Simulation summary

| Compound | Symmetry | System | Theory | Result | experiment |
|---|---|---|---|---|---|
| Zr6GaSb2 (zirconium gallium antimonide) | P-62m | - | DFT (r2SCAN) | perceptual lightness L* 76; a* 8; CIE b* 8; CIE 1976 a,b chroma 11 | - |
| AgAlSe2(103) [I-42d] on a MoS2(0001) [R3m] substrate | - | - | r2SCAN+rVV10 | interface separation energy 0.25 J m⁻²; smallest cross-interface atomic separation 2.65 Å; interfacial dipole energy 0.33 eV | - |
| cupric phosphate | P-1 | - | DFT (r2SCAN) | V/N 10.9 Å³ per atom | volume 10.82 Å³/atom (diffraction) |
| BaSrFe2O6 | Fm-3m | - | DFT-LDA | magnetic moment per atom 0.67 μ_B/atom | - |
| Sb2Te2S | Pnma | (101) surface | r2SCAN+rVV10 | surface formation energy 0.18 J m⁻² | - |
| scandium tantalate | P21/c | - | DFT (r2SCAN) | energy above the hull (EAH) 27 meV/atom; crystal binding energy relative to isolated atoms 7.35 eV/atom; volumetric mass density 6.76 g cm⁻³; formation energy with SOC -3.452 eV/atom | - |
| RbNa4AuP2 (rubidium sodium gold phosphide) | R-3m | - | PET-MAD-S 1.6+D3(BJ) (machine-learned potential) | V/N 24.7 Å³ per atom | - |
| BaPd2GeSe4 | I-42m | - | r2SCAN+rVV10 | imaginary part of the dielectric constant due to interband transitions at 0.5 eV 28; imaginary part of the dielectric constant due to interband transitions at 0.75 eV 18; imaginary part of the dielectric constant due to interband transitions at 1 eV 11; imaginary part of the dielectric constant due to interband transitions at 1.25 eV 5.7; imaginary part of the dielectric constant due to interband transitions at 1.5 eV 10; imaginary part of the dielectric constant due to interband transitions at 2 eV 7.2 | - |